DFT results

At the TPSS level, TaRuN in P4/nmm shows a D(E) averaged from about 0.2 eV below to about 0.2 eV above EF of 0.635 states/eV per atom.
At the PW91 level, antifluorite Li2Se (pressurized to 1.5 GPa) shows a harmonic mean of the directional hole effective masses of 0.575 m₀.
At the DFT (r2SCAN) level, V4Co2Ni3Si3 in Amm2 shows a maximum magnetic moment on an individual atom of 1.38 Bohr magnetons, a saturation magnetization of 0.05 T, a magnitude of the spin polarisation of the Fermi-level density of states of 29 % and an energy by which FM order is favored over the best competing order of -22 meV per magnetic atom.
At the r2SCANh level, defect spinel Zn2Ti3O8 shows a theoretical band gap of 4.11 eV.
According to r2SCAN+rVV10, Ti4C2Te3Se in Amm2 (remark: doubtful: it includes the strain energy of another functional's geometry) has an enthalpy of mixing ΔH_mix from the I4/mmm end members Ti2CTe2 and Ti2CSe2 of -3.466 meV/atom.
Experiment gives Na2SeO4 (Fddd) a volume of 13.94 Å³/atom (diffraction). At the DFT (PBE) level, Na2SeO4 in Fddd shows a volume per atom of 14.6 A^3/atom.
At the DFT (PBEsol) level, YAuGa in P63/mmc shows a (ρλ)_avg over directions of 13.02 10⁻¹⁶ Ω m², an in-plane ρλ product of 20.34 10⁻¹⁶ Ω m², a c-axis resistivity–mean free path product of 7.573 10⁻¹⁶ Ω m², a ν_VRH of 0.273, a polycrystalline longitudinal sound velocity of 4.155 km s⁻¹ and a polycrystalline shear wave velocity of 2.322 km s⁻¹.
According to DFT (PBEsol), antifluorite Rb2S (uniaxial strain ε = +0.75% along [001]) has an electron effective mass m* of 0.34 m₀.
At the DFT (PBEsol) level, HfOsP in P-62m shows a constant-volume pressure rise per kelvin at 300 K from DFT-PBEsol of 6.14 MPa/K and an absolute value of the temperature derivative of pressure at constant volume and 300 K, calculated with PBEsol of 6.14 MPa/K.
At the PET-OMAD-S (machine-learned potential) level, ZrHfC2 in P-6m2 shows a volume per atom of 12.4 A^3/atom.
At the r2SCAN+rVV10 level, Ta(TeO3)2Cl in P-1 shows a volume per atom of 16.4 A^3/atom.
According to r2SCAN+rVV10, Ag3TeBr in R3 has a theoretical band gap of 1.19 eV.